Computed values

Calculations on S$_{2}$Se$_{2}$SnTi (Pm) with PBEsol+DMFT yield an electronic heat capacity coefficient γ of 3.252 mJ/(mol K²).
With PBEsol+DMFT, we obtain for CoNi$_{3}$ (P6$_{3}$/mmc) an electronic heat capacity coefficient γ of 90.96 mJ/(mol K²).
Calculations on In2AuCoSb2 (R-3m) with PBEsol+DMFT yield an electronic heat capacity coefficient γ of 7.962 mJ/(mol K²).
With PBEsol+DMFT, we obtain for O$_{4}$VW (I4$_{1}$md) (uniaxial strain ∥ [100]: +3%) an electronic heat capacity coefficient γ of 13.608 mJ/(mol K²).
With PBEsol+DMFT, we obtain for Zr5MoC2N4 (P-6m2) an electronic heat capacity coefficient γ of 10.44 mJ/(mol K²).
Calculations on Al$_{2}$Ru (Cmcm) with PBEsol+DMFT yield an electronic heat capacity coefficient γ of 2.409 mJ/(mol K²).
Calculations on STi$_{2}$ (P6$_{3}$/mmc) with PBEsol+DMFT yield an electronic heat capacity coefficient γ of 5.502 mJ/(mol K²).
Calculations on a (11$\bar{2}$0)-oriented CoNi$_{3}$Pt$_{2}$ surface (P3m1) (thickness t = 3.9 Å) with PBEsol+DMFT yield an electronic heat capacity coefficient γ of 151.08 mJ/(mol K²).
Calculations on Nb2V2N5 (Cm) with PBEsol+DMFT yield an electronic heat capacity coefficient γ of 11.880 mJ/(mol K²).
Calculations on a (110)-oriented IrRhSnZn surface (F$\bar{4}$3m) (thickness t = 4.4 Å) with PBEsol+DMFT yield an electronic heat capacity coefficient γ of 6.416 mJ/(mol K²).
Calculations on AlCuPt$_{3}$Ti (Amm2) with PBEsol+DMFT yield an electronic heat capacity coefficient γ of 9.090 mJ/(mol K²).
With PBEsol+DMFT, we obtain for Al$_{5}$CoTaTi$_{3}$ (P4mm) an electronic heat capacity coefficient γ of 23.91 mJ/(mol K²).
Calculations on a thin film exposing the (100) face of Ag$_{6}$Pt$_{5}$ (approximately 9 Å thick, {211} in cubic notation, with palladium replacing the outermost platinum) with PBEsol+DMFT yield an electronic heat capacity coefficient γ of 12.85 mJ/(mol K²).
With PBEsol+DMFT, we obtain for La$_{3}$Ni$_{2}$ (Fmmm) an electronic heat capacity coefficient γ of 16.680 mJ/(mol K²).
With PBEsol+DMFT, we obtain for As$_{3}$Fe$_{2}$Ti$_{2}$Zr$_{2}$ (Ima2) an electronic heat capacity coefficient γ of 17.289 mJ/(mol K²).
Calculations on Cu$_{2}$Ti (P6$_{3}$/mmc) with PBEsol+DMFT yield an electronic heat capacity coefficient γ of 20.709 mJ/(mol K²).
Calculations on VRu7 (Fm-3m) with PBEsol+DMFT yield an electronic heat capacity coefficient γ of 20.608 mJ/(mol K²).
With PBEsol+DMFT, we obtain for LaCuO3 (R-3c) (-1.2% uniaxial strain along [0001]) an electronic heat capacity coefficient γ of 3.660 mJ/(mol K²).
With PBEsol+DMFT, we obtain for Sc3Ti2N4 (R-3m) (on the lattice of Sc3Zr2N4) an electronic heat capacity coefficient γ of 10.368 mJ/(mol K²).
With PBEsol+DMFT, we obtain for GeTaV (P$\bar{6}$2m) an electronic heat capacity coefficient γ of 17.190 mJ/(mol K²).
With PBEsol+DMFT, we obtain for LiMgRh$_{2}$ (Fm$\bar{3}$m) an electronic heat capacity coefficient γ of 12.008 mJ/(mol K²).
With PBEsol+DMFT, we obtain for MoAu5 (Cmmm) (on the lattice of MoRh5) an electronic heat capacity coefficient γ of 25.746 mJ/(mol K²).
With PBEsol+DMFT, we obtain for PtTi$_{2}$ (C2/m) an electronic heat capacity coefficient γ of 4.392 mJ/(mol K²).
Calculations on CaGeRu$_{3}$Sn (P$\bar{6}$m2) with PBEsol+DMFT yield an electronic heat capacity coefficient γ of 33.078 mJ/(mol K²).
Calculations on BaPd2SnSb (P21/m) with PBEsol+DMFT yield an electronic heat capacity coefficient γ of 6.090 mJ/(mol K²).
With PBEsol+DMFT, we obtain for LiPdPt$_{4}$Sb (P4/mmm) an electronic heat capacity coefficient γ of 9.961 mJ/(mol K²).
With PBEsol+DMFT, we obtain for a (110)-oriented NiSc surface (Pm$\bar{3}$m) (thickness t = 4.4 Å) an electronic heat capacity coefficient γ of 3.540 mJ/(mol K²).
Calculations on AlCaNiSi$_{2}$ (I$\bar{4}$m2) with PBEsol+DMFT yield an electronic heat capacity coefficient γ of 3.230 mJ/(mol K²).
Calculations on As$_{2}$CaCoRu (I$\bar{4}$m2) with PBEsol+DMFT yield an electronic heat capacity coefficient γ of 6.930 mJ/(mol K²).
Calculations on Hf5Mn4Ru (P4/mmm) with PBEsol+DMFT yield an electronic heat capacity coefficient γ of 41.05 mJ/(mol K²).
With PBEsol+DMFT, we obtain for GeMo$_{2}$N (P6$_{3}$/mmc) an electronic heat capacity coefficient γ of 14.276 mJ/(mol K²).
As measured, B2LuRu3 (P6/mmm) has a Sommerfeld coefficient of 15.18 mJ/(mol K²) (from the normal state's specific heat, on a polycrystal). With PBEsol+DMFT, we obtain for B$_{2}$LuRu$_{3}$ (P6/mmm) an electronic heat capacity coefficient γ of 9.324 mJ/(mol K²).